First-principles data

| Crystal | Space group | Case | Theory | Result | measured |
|---|---|---|---|---|---|
| Ir2NiCuAl2 | P4mm | -2.4% uniaxial strain along [110] | PBEsol | V/N 12.5 Å³/atom | - |
| HfZrMnRh | No. 216 | - | r²SCAN | Hf 5d PDOS per atom integrated over occupied states 3.0; mean energy of the filled hafnium 5d states measured from the Fermi level -2.65 eV; Zr 4d PDOS per atom integrated over occupied states 3.0; mean energy of the filled zirconium 4d states measured from the Fermi level -2.66 eV; Mn 3d PDOS per atom integrated over occupied states 6.0; mean energy of the filled manganese 3d states measured from the Fermi level -1.33 eV | - |
| P-4m2 AlGaAs2(100) [zincblende (110)] on P21/c Ba3As14(010) | - | - | r2SCAN+rVV10 | work of separation 0.545 J/m2; smallest cross-interface atomic separation 2.42 Å; potential step due to the interface dipole -0.108 eV | - |
| Sr2Pt4In3Ge | P-4m2 | - | r²SCAN | mass per unit volume 10.1 g cm⁻³ | - |
| P63/mmc Tc(10-10) on Pna21 CdP2(100) | - | - | r2SCAN+rVV10 | smallest cross-interface atomic separation 2.33 Å; potential step due to the interface dipole 0.81 eV | - |
| Cs2ZrCl4Br2 | C2/m | - | PET-OMAD-S (machine-learned potential) | frequency of the lowest Γ-point optical mode (negative values denote imaginary frequencies) 34.30 1/cm | - |
| Ca₂Hf₃S₈ | No. 12 | - | HSE06 | computed direct gap Eg^dir 2.62 eV; computed band gap with SOC 2.43 eV; computed direct band gap with SOC 2.59 eV | - |
| lanthanum aluminate | No. 63 | for T = 300 K | r²SCAN | phonon thermal conductivity (κph) 3.9 W m-1 K-1; monoisotopic lattice thermal conductivity 3.9 W m-1 K-1; κph with boundary scattering for 100 nm grains 2.6 W m-1 K-1; lattice heat diffusivity 1.9 mm²/s; volumetric heat capacity at constant volume 2.07 MJ/(m³ K); anharmonic linewidth/frequency (heat-capacity-weighted, %) 2.5 | LaAlO3 (R-3c): thermal conductivity 9 W/(m K) (295 K) |
| Nb₄AlSiN₂ | No. 187 | - | LDA | computed band gap Eg 0.00 eV | - |
| Cs₂Zn(SO₄)₂·6H₂O Tutton's salt | - | - | r²SCAN | Cs 5p PDOS per atom integrated over occupied states 6.0; mean energy of the filled cesium 5p states measured from the valence band edge -5.73 eV; Zn 3d PDOS per atom integrated over occupied states 10; mean energy of the filled zinc 3d states measured from the valence band edge -3.44 eV; H 1s PDOS per atom integrated over occupied states 0.4; mean energy of the filled hydrogen 1s states measured from the valence band edge -6.98 eV | - |
| Na₅Tm₄Si₄O₁₆F | No. 82 | for T = 300 K | r²SCAN | frequency below which phonons contribute 50% of κL 53 1/cm; frequency below which phonons contribute 90% of κL 194 1/cm | - |
| Rb₄OF₂ | No. 55 | - | r2SCAN+rVV10 shifted to the HSE06 gap | optical absorption edge at 1 μm⁻¹ (direct transitions only) 3.17 eV; computed energy difference ΔE (absorption onset minus band gap) 0.21 eV; optical absorption edge at 10 μm⁻¹ (direct transitions only) 4.18 eV; α at 589 nm (direct transitions only) 0.00 per μm; theoretical maximum power conversion efficiency of a 0.5 μm thick solar cell from direct absorption 2.8 % | - |